Crystal & Symmetry & System & Method & Remark & Calculated E_g [eV] & observed \\
\hline
orthorhombic silicon phosphide & Cmc2₁ & on the r2SCAN+rVV10 structure & r2SCANh & - & 1.9 & band gap 1.71 eV \\
La6GaGe2 & Immm & - & r2SCAN meta-GGA & - & 0.0 & - \\
AlSb & F-43m & - & G0W0 with spin-orbit coupling & - & 1.8 & band gap 1.6 eV (sphalerite, 298 K) \\
Cs₅PtO₂Se & P4/mmm & - & HSE06 hybrid DFT & - & 1.5 & - \\
Ba₂Mg₂Sb₃ & C2/m & -0.5% uniaxial strain along [001] & HSE06 hybrid DFT & - & 0.8 & - \\
FePb₂C₆N₆ & P3̄ & 2D form, 2 layers & r2SCAN+rVV10 & - & 3.8 & - \\
Mg₅HfIn₆ & Immm & - & r2SCAN meta-GGA & - & 0.0 & - \\
CeAgH2Br8 & P-1 & - & HSE06 hybrid DFT & - & 1.1 & - \\
Zr₂Ni₄InGa & P3̄m1 & - & HSE06 hybrid DFT & - & 0.0 & - \\
Ca₃Cu₂Si₄ & C2/m & - & r2SCAN meta-GGA & - & 0.0 & - \\
ScCu₅Al₇ & Imm2 & - & r2SCAN meta-GGA & - & 0.0 & - \\
spinel NiRh₂S₄ & - & - & HSE06 hybrid DFT & - & 0.6 & - \\
defect chalcopyrite zinc thiogallate & - & - & GW (G0W0@r2SCAN) & - & 4.0 & - \\
InAlSb2 & Pna21 & - & r2SCAN+rVV10 & - & 1.0 & - \\
Hf₃Rh₄As₄ & Pm & - & HSE06 hybrid DFT & - & 0.0 & - \\
Na₂Ga₂OSe₃ & C2 & +1% uniaxial strain along [010], other dimensions held & PBEsol+D3(BJ) & - & 1.6 & - \\
In₂HfI₂Cl₄ & C2/m & - & HSE06 hybrid DFT & - & 2.9 & - \\
C₆O₂F₄ (fluoranil) & P2₁/c & - & HSE06 hybrid DFT & - & 2.7 & - \\
Ir2PtRhAl2 & P4mm & - & DFT (PBEsol) & - & 0.0 & - \\
SrCaO4 & C2 & -1.5% biaxial strain in the (001) plane & DFT-LDA & - & 2.8 & - \\
CaLaFe₂O₆ & Pmn2₁ & - & r2SCAN meta-GGA & - & 0.3 & - \\
Tl₂SrSe₂ & R3̄m & - & HSE06 hybrid DFT & - & 1.8 & - \\
RbAlBP₂O₈(OH) & P2₁/c & - & HSE06 hybrid DFT & - & 7.2 & - \\
Zn₄OTe₂S & P4̄2m & - & HSE06 hybrid DFT & doubtful & 0.4 & - \\